DFT results

| Formula | Space group | System | Method | Remark | Result | expt. |
|---|---|---|---|---|---|---|
| rhombohedral Al4NiGdGe2 | R-3m | - | r²SCAN | - | bulk modulus K 94 GPa | - |
| LaNbO4(010) on a Ga2AsP(100) [zincblende (110)] substrate | - | - | r2SCAN+rVV10 with HSE06 band edges | - | valence band offset ΔE_v (positive if lower in Ga2AsP) -3.57 eV; conduction band offset ΔE_c (positive if lower in Ga2AsP) -0.07 eV | - |
| monoclinic FeCrV4 | C2/m | - | r²SCAN | - | average Bader volume of V 11.7 Å³; average Bader volume of Cr 13.4 Å³; average Bader volume of Fe 14.8 Å³ | - |
| cubic iron trifluoride (FeF3) | Fd-3m | - | r2SCAN+U | - | average volume per atom 17.4 Å^3/atom | volume 17.20 Å³/atom (diffraction) |
| monoclinic Zn3TeS2 | Cc | at 600 K | r²SCAN | - | median phonon mean free path for heat conduction 93 nm; median group speed of heat-conducting phonon modes 2.4 km/s; median lifetime of heat-carrying phonons 38 ps | - |
| hexagonal SnZr4C2Sb | P-6m2 | - | r²SCAN | - | elastic shear modulus 66.6 GPa; Young's modulus of elasticity 172 GPa; Poisson's ratio 0.29; ρ 7.24 g/cm^3; bulk modulus of elasticity 139 GPa; elastic anisotropy index Aᵁ 0.64 | - |
| cubic GaCu2Sc3 | Fd-3m | N at an interstitial site | r²SCAN | in a cell of 24 atoms | binding energy E_b of one inserted N atom 4.58 eV; ΔV on adding one N atom -0.3 Å³ | - |
| trigonal AlIn3N3Sb | P3m1 | - | r²SCAN | - | average volume per atom 18.3 Å^3/atom | - |
| triclinic H2GaBr5 | P1 | - | PET-OMat-S+D3(BJ) (machine-learned potential) | - | arithmetic mean of the Voigt and Reuss shear moduli 5.16 GPa; VRH Young's modulus 12.38 GPa; Voigt-Reuss-Hill Poisson ratio ν_VRH 0.199 | - |
| orthorhombic In2MnLiBr5 | Cmc2_1 | - | r2SCAN+U+rVV10 | - | energy above the convex hull 30 meV atom⁻¹; ρ 4.45 g/cm^3 | - |
| orthorhombic ZnTbCsSe3 | Cmcm | vacant Cs site, in the growth that favours it most | r2SCAN+rVV10 with HSE06 band edges | further charges may be stable | defect formation energy at mid-gap 0.29 eV | - |
| monoclinic Ni4VGe | C2/m | - | r²SCAN | metallic, and in good metals electrons carry most of the heat | B/G 2.93; speed of sound (longitudinal) 6.01 km/s; shear-wave speed c_s 2.91 km/s; average speed of sound 3.27 km/s; Debye temp. 434 K; amorphous limit of the lattice thermal conductivity 1.3 W/mK | - |